DFT results

We ran r2SCAN meta-GGA on Sc6CuIn5 (Cmmm) and found that its largest sphere-integrated spin magnetic moment is 0.27 μB.
When Ca₂CoRh₂ (Immm) is calculated with r2SCAN meta-GGA, the largest sphere-integrated spin magnetic moment is 2.14 μB.
We ran r2SCAN+U on Cu₂PdO₄ (C2/m) and found that its largest sphere-integrated spin magnetic moment is 0.64 μB.
When Ca₂RuN₂ (C2/m) is calculated with r2SCAN meta-GGA, the largest sphere-integrated spin magnetic moment is 0.68 μB.
When ZrWCr (Imma) is calculated with r2SCAN meta-GGA, the largest sphere-integrated spin magnetic moment is 1.84 μB and the total energy of the lowest non-AM ordering minus that of the lowest AM ordering is -17 meV per magnetic atom.
We ran r2SCAN meta-GGA on SrCuCrSe₃ (P2₁/m) and found that its largest sphere-integrated spin magnetic moment is 2.95 μB.
We ran r2SCAN+U on CuU3O10 (P-1) and found that its largest sphere-integrated spin magnetic moment is 0.72 μB.
When CrF5 (Pnma) is calculated with r2SCAN+U+rVV10, the largest sphere-integrated spin magnetic moment is 0.83 μB and the total energy of the lowest non-AM ordering minus that of the lowest AM ordering is -0.2 meV per magnetic atom.
We ran r2SCAN+U on Na₂MnP₂O₇ (sodium manganese pyrophosphate) (P1̄) and found that its largest sphere-integrated spin magnetic moment is 4.25 μB.
When Ni₃(PO₄)₂ (nickel phosphate) (P1̄) is calculated with r2SCAN+U, the largest sphere-integrated spin magnetic moment is 1.71 μB.
When La₂TiPt₄Ga₃ (P4̄m2) is calculated with r2SCAN meta-GGA, the largest sphere-integrated spin magnetic moment is 0.65 μB.
We ran r2SCAN meta-GGA on WFe5Ir6 (Immm) and found that its largest sphere-integrated spin magnetic moment is 3.27 μB.
When Mn₆Ru₆Ga₃Ge (R3̄m) is calculated with r2SCAN meta-GGA, the largest sphere-integrated spin magnetic moment is 3.49 μB.
When Ba₂GdAg₅Se₆ (C2/m) is calculated with r2SCAN+rVV10, the largest sphere-integrated spin magnetic moment is 6.98 μB.
When TaFe₆P₄ (P6̄m2) is calculated with r2SCAN meta-GGA, the largest sphere-integrated spin magnetic moment is 2.06 μB.
We ran r2SCAN+rVV10 on In₃UPu₂Te₆ (C2/m) and found that its largest sphere-integrated spin magnetic moment is 5.06 μB.
We ran r2SCAN+U on CaCu2O3 (Cmmm) and found that its largest sphere-integrated spin magnetic moment is 0.59 μB. When CaCu2O3 (orthorhombic pseudo-ladder, Pmmn) is measured, the ordered moment is 0.2 μB (single crystal, for Cu, neutron diffraction).
We ran r2SCAN meta-GGA on V₂Ni₉Rh (P4/mmm) and found that its largest sphere-integrated spin magnetic moment is 0.46 μB.
We ran r2SCAN+U on Np3O7F (Cmmm) and found that its largest sphere-integrated spin magnetic moment is 1.85 μB.
When FeAgZn (P4/nmm) is calculated with r2SCAN meta-GGA, the largest sphere-integrated spin magnetic moment is 2.76 μB.
We ran r2SCAN+U on CrF₃ (chromium(III) fluoride) (Fd3̄m) and found that its largest sphere-integrated spin magnetic moment is 2.40 μB. In experiments on CrF3 (R-3c), the ordered moment is 3 μB (for Cr, 4.2 K).
When MnSbO₂At (P2₁/m) is calculated with r2SCAN+rVV10, the largest sphere-integrated spin magnetic moment is 4.04 μB.
We ran r2SCAN+U on K3LiV2Cl9 (C2/m) and found that its largest sphere-integrated spin magnetic moment is 2.11 μB.
When Mn₅FeRh₆ (Immm) is calculated with r2SCAN meta-GGA, the largest sphere-integrated spin magnetic moment is 3.91 μB.
We ran r2SCAN meta-GGA on Sc₂FeAl₃ (P6₃/mmc) and found that its largest sphere-integrated spin magnetic moment is 2.54 μB and its total energy of the lowest non-AM ordering minus that of the lowest AM ordering is -11 meV per magnetic atom.
We ran r2SCAN meta-GGA on ZrNbCo (Imma) and found that its largest sphere-integrated spin magnetic moment is 1.05 μB and its total energy of the lowest non-AM ordering minus that of the lowest AM ordering is -11 meV per magnetic atom.
We ran r2SCAN+U on FeSc(AsO₄)₂ (I4̄m2) and found that its largest sphere-integrated spin magnetic moment is 4.12 μB.
We ran r2SCAN+rVV10 on NpO2I (P21/m) and found that its largest sphere-integrated spin magnetic moment is 1.78 μB.
We ran r2SCAN+U on Ca2NiWO6 (C2/m) and found that its largest sphere-integrated spin magnetic moment is 1.70 μB. In experiments on Ca2NiWO6 (P21/c), the ordered moment is 1.94 μB (for Ni, at 10 K, by neutron diffraction, on a powder).
We ran r2SCAN meta-GGA on ordered V₂Ga₀.₅Al₀.₅ (P4/mmm) and found that its largest sphere-integrated spin magnetic moment is 0.99 μB.
When Ba₃Cr₂TaO₉ (Ama2) is calculated with r2SCAN+U, the largest sphere-integrated spin magnetic moment is 2.09 μB, the average spin splitting in the highest 1 eV of occupied states is 0.053 eV, the average spin splitting in the lowest 1 eV of unoccupied states is 0.11 eV and the total energy of the lowest non-AM ordering minus that of the lowest AM ordering is 1.0 meV per magnetic atom.
We ran r2SCAN meta-GGA on EuIrAl₄Si₂ (P4/mmm) and found that its largest sphere-integrated spin magnetic moment is 6.78 μB.